Calculated properties

Within r²SCAN+rVV10, Ho2CuSb4 [C2/m] is found to have a density of 8.59 g/cm³, an energy above competing phases of 23 meV/atom and a states at Fermi level of 0.25 per eV per atom. Within DFT-PBE, full-Heusler Mn₂TiSi is found to have a formation energy of -0.50 eV/atom. In experiments on Li3Bi (Fm-3m), the formation enthalpy is -230 kJ/mol (298 K, thermochemical tables). Within DFT (r2SCAN), Li₃Bi [P3m1] is found to have a formation energy of -0.61 eV/atom. Within hybrid DFT (HSE06), CsCu₂IBr₂ [Cmcm] is found to have a calculated band gap of 3.27 eV. CdSn₂ZnO₄ [I4mm] was studied in DFT-PBEsol (remark: doubtful: it includes the strain energy of another functional's geometry), where its formation energy equals -1.09 eV/atom. Within optB88-vdW, a sheet of HfSSe [P3m1] (1 layer) is found to have a cleavage energy of 0.36 J/m2. Within DFT (r2SCAN), Gd2CuAuGe2 [Cm] is found to have a shear modulus of 47 GPa and a Young's modulus of 120 GPa. Within PET-OMat-S+D3(BJ) (machine-learned potential), BiNbI8 [C2/m] is found to have a shear modulus (Hill average) of 6.61 GPa and a Young's modulus (Hill average) of 16.97 GPa. Within time-dependent LDA, W₂ReB₂C₂ [P6₃mc] is found to have a main peak of electron energy loss by TDDFT of 27.9 eV. Ac₂Hg₂InGa₅ [P4̄m2] was studied in linear response in PBEsol, where its electron-phonon coupling λ equals 0.24. The (001) facet of AgCu [C2/m] (8.6 Å slab) was studied in EAM (force field), where its surface energy equals 1.19 J/m2. Within DFT (r2SCAN), Lu₂YH₄ [R3̄m] is found to have a density of 7.57 g/cm³, an energy above competing phases of 45 meV/atom, a cohesive energy of 3.78 eV/atom and a states at Fermi level of 0.24 per eV per atom. Within DFT (r2SCAN), LaFe₃CoB₄ [Pc] is found to have a volume of 10.9 Å³/atom. Within MACE-MPA-0 (machine-learned potential), Zr2TaNbN4 [P-6m2] is found to have a lowest optical phonon at the zone centre (negative if imaginary) of 98.40 cm⁻¹. Within DFT-PBE, Y₂ZnCu [Fm3̄m] is found to have a bulk modulus of 66 GPa. Mg₄Ag₄Bi₃Sb [P4̄3m] was studied in PET-OMAD-S (machine-learned potential), where its transverse speed of sound in a polycrystal equals 1.399 km/s and its elastic Debye temperature equals 163.3 K.